DFT results

Calculations on Rb2Li2PtO4 (No. 12) (keeping the K2Li2PtO4 lattice) with DFT (PBEsol) yield an ε(0) of 9.

With B3LYP, we obtain for CuAu-ordered InGaP2 (No. 115) an ε(0) of 12.

Calculations on BaZrN2 (I-42d) with DFT (PBEsol) yield an ε(0) of 17.

With r²SCAN+D3(BJ), we obtain for gamma-Ge3N4 (pressure: 10 GPa) an ε(0) of 14. Measurements on Ge3N4 (phase not stated) find a static permittivity of 6.5 (film).

With r2SCAN meta-GGA, we obtain for matlockite-type BaClF (P4/nmm) an ε(0) of 8.

With r2SCAN meta-GGA, we obtain for wolframite-type ScTaO4 (uniaxial strain ε = -2% along [100]) an ε(0) of 22.

Calculations on RbInO2 (R-3m) (on the lattice of KInO2) with r²SCAN+D4 yield an ε(0) of 9.

With r2SCAN meta-GGA, we obtain for Ruddlesden–Popper Sr3Ti2O7 (No. 139) (-1.6% (001) biaxial strain) an ε(0) of 58. Measurements on unstrained Sr3Ti2O7 (Ruddlesden-Popper n=2, I4/mmm) find a static permittivity of 57.9 (ceramic, 300 K, dielectric measurement).

Calculations on CuGaCl4 (No. 112) with r2SCAN meta-GGA yield an ε(0) of 5.

With r²SCAN and r²SCAN+rVV10, we obtain for BaSnS2 (No. 6) an ε(0) of 18.

With r2SCAN meta-GGA, we obtain for BaSrY4O8 (Pmc21) an ε(0) of 19.

Calculations on Ba5Re3O15Br (No. 185) with r2SCAN meta-GGA yield an ε(0) of 11.